{"formula": "B2 CoFe", "sg": "Pm-3m", "case": "+2.4% biaxial (110) strain at constant perpendicular cell length", "xc": "HISS", "lowest optical phonon frequency at Γ (imaginary shown as negative) [cm⁻¹]": 254.9}
{"formula": "Cd2Si2AsP3", "sg": "C2", "case": "C on P's site, site 2b at 0 0.29 0.5, in the growth that favours it most", "xc": "r²SCAN with HSE06 band edges", "formation energy at the VBM for charge state 0 [eV]": 2.82, "formation energy at the VBM for charge state -1 [eV]": 2.84}
{"formula": "Hf10Sb5V", "sg": "I422", "xc": "r²SCAN", "per-atom electron population of the occupied Hf(5d) states": 3.2, "occupied Hf 5d band center relative to the Fermi level [eV]": -1.98, "per-atom electron population of the occupied V(3d) states": 3.8, "occupied V 3d band center relative to the Fermi level [eV]": -1.45, "per-atom electron population of the occupied Sb(5s) states": 1.4, "occupied Sb 5s band center relative to the Fermi level [eV]": -10.64}
{"formula": "B2GeHf2Ru5", "sg": "P4/mbm", "xc": "r²SCAN", "ρλ along the worst axis [×10⁻¹⁶ Ω m²]": 36.4}
{"formula": "Zn6Ga2Al", "sg": "C2/m", "xc": "r²SCAN", "enthalpy of formation [eV atom⁻¹]": 0.1}
{"formula": "LaNbO4", "sg": "I41/amd", "xc": "HISS", "theoretical VBM–CBM gap [eV]": 6.6, "measured": "LaNbO4 (monoclinic fergusonite, C2/c): band gap = 4.35 eV (powder, UV-vis diffuse reflectance)"}
{"formula": "GeNaO5Os", "sg": "C2/c", "xc": "HSE06", "theoretical VBM–CBM gap [eV]": 2.3}
{"formula": "As4Mg", "sg": "P4_12_12", "case": "Sn(As), 8b (0.07 0.68 0.8), allowed μi giving the lowest defect E_form", "xc": "r²SCAN with HSE06 band edges", "formation energy at the VBM for charge state +1 [eV]": 1.35, "formation energy at the VBM for charge state 0 [eV]": 1.02, "formation energy at the VBM for charge state -1 [eV]": 1.35}
{"formula": "trigonal Ge2Sr", "xc": "SCAN", "enthalpy of formation [eV atom⁻¹]": -0.6}
{"formula": "MgO5Sn2", "sg": "Cmcm", "case": "Cl(O), Wyckoff position 8f (0, 0.05, 0.12)", "xc": "HSE06", "remark": "further charges may be stable", "(+/0) level relative to the valence band maximum [eV]": 3.55, "(+/0) level's depth below the conduction band minimum [eV]": 0.05}
{"formula": "GaMg", "sg": "Cmcm", "xc": "PBEsol", "volume per atom [Å3/atom]": 19, "measured": "GaMg (I41/a): volume = 19.16 Å³/atom (diffraction)"}
{"formula": "BaO4Sm2", "sg": "Pnma", "case": "T = 300 K", "xc": "r²SCAN", "third-order force as a percentage of the second-order force for classical thermal displacements": 16, "percentage share of four-phonon interactions in the scattering of heat-conducting phonons": 7, "percent of lattice heat conduction due to interband phonon tunneling": 11}